V2RhIr [Cmmm]
functional: DFT (r2SCAN)
energy above hull: 21 meV/atom
cohesive energy: 5.99 eV/atom
states at Fermi level: 0.59 per eV per atom
unenhanced Sommerfeld coefficient: 5.52 mJ/(mol K²)
density: 12.11 g/cm³
formation energy with spin-orbit coupling: -0.508 eV/atom

RhLaMgSi2 [No. 22]
functional: PBEsol+DMFT
electronic heat capacity coefficient γ: 4.215 mJ/(mol K²)

Pt2ZrScSr [No. 119]
functional: DFT (r2SCAN)
energy above hull: 47 meV/atom
cohesive energy: 5.55 eV/atom
states at Fermi level: 0.91 per eV per atom
unenhanced Sommerfeld coefficient: 10.75 mJ/(mol K²)
density: 8.66 g/cm³
formation energy with spin-orbit coupling: -0.971 eV/atom

Nd2Te3O12 [No. 164]
functional: r2SCAN, harmonic
ratio of the lowest phonon gap's upper edge to its lower (1 if there is no gap) by r2SCAN: 1.2
zero-point energy by r2SCAN: 70.8 meV per atom
vibrational entropy at 298 K by r2SCAN: 326 J/(mol K)

a-Ge14S22Se30Te34
functional: r2SCAN+rVV10
remark: a learned potential made the glass
vibrational entropy at 300 K: 5.06 k_B per atom
zero-point energy: 27.5 meV/atom

a-Al0.5Ge0.5O1.75
functional: r2SCAN+rVV10
remark: a learned potential made the glass
vibrational entropy at 300 K: 1.92 k_B per atom
zero-point energy: 84.5 meV/atom

MgNiW2O8 [P1]
functional: r2SCAN+U
vibrational entropy (100 K): 49 J/(mol K)
vibrational entropy (200 K): 136 J/(mol K)
vibrational entropy (298 K): 212 J/(mol K)
vibrational entropy (600 K): 385 J/(mol K)
vibrational entropy (1000 K): 529 J/(mol K)

NiNb3 [No. 223]
functional: DFT-PBEsol
lowest optical phonon at the zone centre (negative if imaginary): 118.5 cm⁻¹
mean linear thermal expansion coefficient at 300 K: 6.744 10⁻⁶/K
mean Grüneisen parameter at 300 K: 1.571
heat capacity at constant pressure at 300 K: 98.72 J/(mol K)
entropy at 298.15 K: 136.68 J/(mol K)

GaNiSc2 [No. 123]
functional: PBEsol+DMFT
electronic heat capacity coefficient γ: 6.712 mJ/(mol K²)

CuNi7 [No. 225]
functional: PBEsol+DMFT
electronic heat capacity coefficient γ: 139.44 mJ/(mol K²)

CuB2S4O16 [No. 2]
functional: DFT (r2SCAN)
isochoric heat capacity (50 K): 58 J/(mol K)
isochoric heat capacity (100 K): 129 J/(mol K)
isochoric heat capacity (200 K): 244 J/(mol K)
isochoric heat capacity (298 K): 329 J/(mol K)
isochoric heat capacity (600 K): 472 J/(mol K)
isochoric heat capacity (1000 K): 529 J/(mol K)

ordered Na0.5Li0.5AlTe2 [No. 82]
functional: r2SCAN+rVV10
isochoric heat capacity (50 K): 38.0 J/(mol K)
isochoric heat capacity (100 K): 62.8 J/(mol K)
isochoric heat capacity (200 K): 85.6 J/(mol K)
isochoric heat capacity (298 K): 92.8 J/(mol K)
isochoric heat capacity (600 K): 98.0 J/(mol K)
isochoric heat capacity (1000 K): 99.2 J/(mol K)

Pt2PdTe3Se3 [No. 146]
functional: PBEsol+DMFT
electronic heat capacity coefficient γ: 8.748 mJ/(mol K²)

Ga8Pt2Ir [No. 12]
functional: DFT (r2SCAN)
energy above hull: 91 meV/atom
cohesive energy: 4.15 eV/atom
states at Fermi level: 0.25 per eV per atom
unenhanced Sommerfeld coefficient: 6.5 mJ/(mol K²)
density: 10.54 g/cm³
formation energy with spin-orbit coupling: -0.392 eV/atom

Al4NiCo3 [No. 156]
functional: PBEsol+DMFT
electronic heat capacity coefficient γ: 52.304 mJ/(mol K²)

Ga2Zn15Y2 [No. 166]
functional: r2SCAN, harmonic, at constant volume
harmonic heat capacity at 298 K by r2SCAN: 454 J/(mol K)

RuB [No. 187]
functional: DFT (r2SCAN)
lowest optical phonon at the zone centre (negative if imaginary): 536.0 cm⁻¹
mean linear thermal expansion coefficient at 300 K: 5.107 10⁻⁶/K
thermal expansion coefficient across the c axis at 300 K: 5.232 10⁻⁶/K
thermal expansion coefficient along the c axis at 300 K: 4.858 10⁻⁶/K
mean Grüneisen parameter at 300 K: 1.613
heat capacity at constant pressure at 300 K: 37.50 J/(mol K)

ZnNiSc [No. 189]
functional: DFT (r2SCAN)
energy above hull: 36 meV/atom
cohesive energy: 3.83 eV/atom
states at Fermi level: 0.78 per eV per atom
unenhanced Sommerfeld coefficient: 5.49 mJ/(mol K²)
density: 6.10 g/cm³

Cu2Ni3Co2(100) surface [No. 107], 3.7 Å thin film
functional: PBEsol+DMFT
electronic heat capacity coefficient γ: 196.00 mJ/(mol K²)

SnHgCu2Te2S2 [No. 42]
functional: r2SCAN+rVV10
energy above hull: 78 meV/atom
cohesive energy: 3.18 eV/atom
states at Fermi level: 0.04 per eV per atom
unenhanced Sommerfeld coefficient: 0.72 mJ/(mol K²)
density: 6.31 g/cm³
formation energy with spin-orbit coupling: -0.231 eV/atom

Sr10(PO4)6S [P-3]
functional: DFT (r2SCAN)
vibrational entropy (50 K): 82 J/(mol K)
vibrational entropy (100 K): 271 J/(mol K)
vibrational entropy (200 K): 615 J/(mol K)
vibrational entropy (298 K): 882 J/(mol K)
vibrational entropy (600 K): 1460 J/(mol K)
vibrational entropy (1000 K): 1943 J/(mol K)

In8AuNi3 [No. 221]
functional: DFT (r2SCAN)
mean linear thermal expansion coefficient at 300 K: 15.20 10⁻⁶/K
mean Grüneisen parameter at 300 K: 2.001
heat capacity at constant pressure at 300 K: 301.6 J/(mol K)
entropy at 298.15 K: 494.3 J/(mol K)

Sc6BBi2 [Fm-3m]
functional: DFT (r2SCAN)
energy above hull: 76 meV/atom
cohesive energy: 4.40 eV/atom
states at Fermi level: 0.65 per eV per atom
unenhanced Sommerfeld coefficient: 13.86 mJ/(mol K²)
density: 5.84 g/cm³
formation energy with spin-orbit coupling: -0.487 eV/atom

Cs3AuO [P63/mmc]
functional: r2SCAN+rVV10
isochoric heat capacity (50 K): 83.0 J/(mol K)
isochoric heat capacity (100 K): 104.5 J/(mol K)
isochoric heat capacity (200 K): 117.5 J/(mol K)
isochoric heat capacity (298 K): 121.5 J/(mol K)
isochoric heat capacity (600 K): 124.0 J/(mol K)
isochoric heat capacity (1000 K): 124.5 J/(mol K)

La2YNi4Ga2 [C2/m]
functional: DFT (r2SCAN)
energy above hull: 45 meV/atom
cohesive energy: 4.52 eV/atom
states at Fermi level: 0.61 per eV per atom
unenhanced Sommerfeld coefficient: 12.87 mJ/(mol K²)
density: 7.23 g/cm³

ScSr2GeSe5 [No. 36]
functional: r2SCAN+rVV10
energy above hull: 58 meV/atom
cohesive energy: 4.51 eV/atom
states at Fermi level: 0.06 per eV per atom
unenhanced Sommerfeld coefficient: 1.17 mJ/(mol K²)
density: 4.86 g/cm³

Fe2HoB2 [No. 139]
functional: DFT (r2SCAN)
energy above hull: 48 meV/atom
states at Fermi level: 0.29 per eV per atom
unenhanced Sommerfeld coefficient: 3.40 mJ/(mol K²)
density: 8.57 g/cm³
net moment without 4f moments: 3.12 μB per formula unit

Al3PtNb2 [No. 156]
functional: PBEsol+DMFT
electronic heat capacity coefficient γ: 10.992 mJ/(mol K²)

CrTl2LiF6 [No. 166]
functional: harmonic phonons (r2SCAN, with PBEsol+U's Born charges)
vibrational entropy at 298 K by r2SCAN: 318 J/(mol K)
harmonic heat capacity at 298 K by r2SCAN: 218 J/(mol K)
highest phonon at Γ without the LO shift by r2SCAN: 569 cm⁻¹
most imaginary phonon (negative, or 0 if there is none) by r2SCAN: 0 cm⁻¹
lowest optical phonon at Γ (negative if imaginary) by r2SCAN: 41 cm⁻¹
mean phonon frequency by r2SCAN: 229 cm⁻¹

AlC3N5 [No. 62]
functional: PET-MAD, harmonic, at constant volume, on a structure that the potential relaxed and DFT didn't
harmonic heat capacity at 298 K by a learned potential: 103.5 J/(mol K)

PtTe [Cmcm]
functional: DFT (r2SCAN)
energy above hull: 109 meV/atom
cohesive energy: 4.25 eV/atom
states at Fermi level: 0.38 per eV per atom
unenhanced Sommerfeld coefficient: 1.78 mJ/(mol K²)
density: 11.99 g/cm³
formation energy with spin-orbit coupling: -0.236 eV/atom
measured: PtTe (R-3m): Sommerfeld coefficient 3 mJ/(mol K²) (from 0.63 to 2.3 K, from the heat capacity, on a single crystal)

BiZn4Au3Sr2 [No. 115]
functional: DFT (r2SCAN)
energy above hull: 82 meV/atom
cohesive energy: 2.69 eV/atom
states at Fermi level: 0.39 per eV per atom
unenhanced Sommerfeld coefficient: 9.1 mJ/(mol K²)
density: 9.13 g/cm³
formation energy with spin-orbit coupling: -0.490 eV/atom